With r²SCAN+U, we obtain for CaTiGeO5 (C2/c) a calculated least direct gap of 3.47 eV.
With HSE06 hybrid DFT, we obtain for Fe3Al2Ge3 (P-1) a calculated least direct gap of 0.43 eV.
Calculations on CuNi(OH)2F2 (Fdd2) with r2SCAN meta-GGA yield a calculated least direct gap of 0.98 eV.
With HSE06 hybrid DFT, we obtain for zinc sulfide (P3m1) a calculated least direct gap of 3.40 eV. When ZnS (β, F-43m) is measured, the band gap is 3.54 eV (300 K).
Calculations on Na2Mn3O6 (C2/m) with r²SCAN+U yield a calculated least direct gap of 0.70 eV.
With r²SCAN+U+rVV10, we obtain for WF4 (Fmmm) a calculated least direct gap of 2.00 eV.
Calculations on Ru2TaIn (Fm-3m) with HSE06 hybrid DFT yield a calculated least direct gap of 0.47 eV.
With r²SCAN+rVV10, we obtain for GaSeBr (Pnma) a calculated least direct gap of 2.54 eV.
With HSE06 hybrid DFT, we obtain for Rb2FeF4 (I4/mmm) a calculated least direct gap of 3.55 eV and a density of 4.06 g/cm³.
With HSE06 hybrid DFT, we obtain for Sr2Ca2SnS5 (C2) a calculated least direct gap of 2.68 eV.
Calculations on NaMnCrF6 (R3) with DFT (PBE) yield a calculated least direct gap of 1.80 eV.
Calculations on lead fluoride sulfate (C2/c) with HSE06 hybrid DFT yield a calculated least direct gap of 5.14 eV.
Calculations on barium indium tantalate (Fm-3m) with r²SCANh yield a calculated least direct gap of 5.74 eV and a density of 7.78 g/cm³.
Calculations on InTe (P-3m1) with HSE06 hybrid DFT yield a calculated least direct gap of 0.78 eV. When InTe (I4/mcm) is measured, the band gap is 0.22 eV (polycrystal, optical absorption).
Calculations on sodium borohydride (P63mc) with HSE06 hybrid DFT yield a calculated least direct gap of 7.80 eV.
Calculations on PbCdI4 (C2/m) with HSE06 hybrid DFT yield a calculated least direct gap of 3.28 eV.
Calculations on RbPt2S3 (R-3m) with HSE06 hybrid DFT yield a calculated least direct gap of 2.17 eV.
Calculations on Ba2LaSbO6 (C2/m) with HSE06 hybrid DFT yield a calculated least direct gap of 5.83 eV.
With r2SCAN meta-GGA, we obtain for rutile iron dioxide a calculated least direct gap of 0.85 eV.
With HSE06 hybrid DFT, we obtain for 2H-LiNbSe2 a calculated least direct gap of 1.73 eV.
With HSE06 hybrid DFT, we obtain for FeSc2CrN4 (C2) a calculated least direct gap of 1.71 eV.
Calculations on Sn2(BF4)Cl3 (P31m) with HSE06 hybrid DFT yield a calculated least direct gap of 3.53 eV.
Calculations on CsCd2PCl2 (P-4m2) with HSE06 hybrid DFT yield a calculated least direct gap of 2.57 eV.
Calculations on Tl5BiO4 (C2/m) with HSE06 hybrid DFT yield a calculated least direct gap of 0.24 eV.